Computed values

PBEsol, quasi-harmonic to first order, at constant pressure, with the electrons' part, if any gives NaHgBi in P63mc a heat capacity at constant pressure at 300 K by PBEsol of 76.5 J/(mol K). PBEsol+DMFT at 600 K with a fixed double counting gives KNi2S2 in I4/mmm a spectral weight on magnetic ions normalised to the total at the poorer edge of the DMFT energy gap, assigned 0 if there is no gap or a broad band sets it of 0.0 % and an electronic heat capacity coefficient by DMFT of 25.5 mJ/(mol K²). In the lab, it shows a Sommerfeld coefficient of 68 mJ/(mol K²) (from 1.8 to 20 K, from the heat capacity, on a polycrystal). PET-OMAD, harmonic, at constant volume, on a structure that the potential relaxed and DFT didn't predicts that Y4Sn3Si in Amm2 has a harmonic phonon heat capacity at 298 K calculated with a machine-learned potential of 191.2 J/(mol K). PET-OMAD-S (machine-learned potential) gives LiAg2Ge in Fm-3m a frequency of the lowest Γ-point optical mode (negative values denote imaginary frequencies) of 90.43 cm⁻¹, a direction-averaged CLTE at 300 K of 25.71 ×10⁻⁶ K⁻¹, a Grüneisen constant γ at 300 K of 2.392, a C_p at 300 K of 98.80 J/(mol K) and a S(298.15 K) of 158.64 J/(mol K). PET-OMat, harmonic, at constant volume, on a structure that the potential relaxed and DFT didn't gives LaPtH5 in P21 a harmonic phonon heat capacity at 298 K calculated with a machine-learned potential of 88.2 J/(mol K). LDA predicts that Ba in Im-3m has a direction-averaged CLTE at 300 K of 14.38 ×10⁻⁶ K⁻¹, a Grüneisen constant γ at 300 K of 0.563, a C_p at 300 K of 25.86 J/(mol K) and a S(298.15 K) of 62.05 J/(mol K). In the lab, Ba (Im-3m) shows a linear thermal expansion coefficient of 18 10⁻⁶/K (273 to 373 K), a Grüneisen parameter of 0.9 (298 K, approximate), a heat capacity of 27.5 J/(mol K) (bcc, 298 K) and a standard entropy of 62.8 J/(mol K) (bcc, 298 K). PBEsol gives YSc3Ni4Bi4 in P-43m a direction-averaged CLTE at 300 K of 11.13 ×10⁻⁶ K⁻¹, a Grüneisen constant γ at 300 K of 1.667, a C_p at 300 K of 289.1 J/(mol K) and a S(298.15 K) of 416.8 J/(mol K). PBEsol+DMFT at 600 K predicts that Ti6HCl12 in R-3 (double counting: following, kelvin: 600) has a spectral weight on magnetic ions normalised to the total at the poorer edge of the DMFT energy gap, assigned 0 if there is no gap or a broad band sets it of 0.0 % and an electronic heat capacity coefficient by DMFT of 87 mJ/(mol K²). PET-OMAD, harmonic, at constant volume, on a structure that the potential relaxed and DFT didn't gives CuPSe3 in P-31m (element: Cu) a harmonic phonon heat capacity at 298 K calculated with a machine-learned potential of 116.0 J/(mol K). a learned potential, harmonic, on a structure that the potential relaxed and DFT didn't predicts that NaBiTi2O6 in P1 has an upper edge divided by lower edge of the lowest-frequency gap in the phonon spectrum computed with a machine-learning force field (1 without a gap) of 1.01, a ZPE (MLIP) of 62.5 meV atom⁻¹ and a harmonic lattice entropy at 298 K from ML force field phonons of 215 J/(mol K). PET-OMAD-S (machine-learned potential) predicts that rock-salt LiCl in Fm-3m has a direction-averaged CLTE at 300 K of 46.29 ×10⁻⁶ K⁻¹, a Grüneisen constant γ at 300 K of 2.059, a C_p at 300 K of 49.90 J/(mol K) and a S(298.15 K) of 58.22 J/(mol K). Measurements on it find a linear thermal expansion coefficient of 44.1 10⁻⁶/K (298 K), a Grüneisen parameter of 1.69 (NaCl structure, 298 K, thermal expansion data), a heat capacity of 48.03 J/(mol K) (298.15 K) and a standard entropy of 59.3 J/(mol K) (cubic, 298 K). PBEsol gives LiSbTe2 in R-3m a S(298.15 K) of 174.92 J/(mol K). r2SCAN, harmonic, at constant volume predicts that ScZr2NbC4 in I4/mmm has a harmonic heat capacity at 298 K by r2SCAN of 148.0 J/(mol K). PET-OMAD-S (machine-learned potential) gives TiCuAl in P3m1 a S(298.15 K) of 92.61 J/(mol K). PET-MAD, harmonic (on a structure that the potential relaxed and DFT didn't) predicts that AgNbBr6 in R-3 has an upper edge divided by lower edge of the lowest-frequency gap in the phonon spectrum computed with a machine-learning force field (1 without a gap) of 1.19, a ZPE (MLIP) of 19.9 meV atom⁻¹, a harmonic lattice entropy at 298 K from ML force field phonons of 374.4 J/(mol K) and a harmonic phonon heat capacity at 298 K calculated with a machine-learned potential of 193.6 J/(mol K). PBEsol, harmonic, at constant volume predicts that CaCu3Co4O12 in Im-3 (element: Cu) has a harmonic C_v(298 K) from PBEsol of 372 J/(mol K).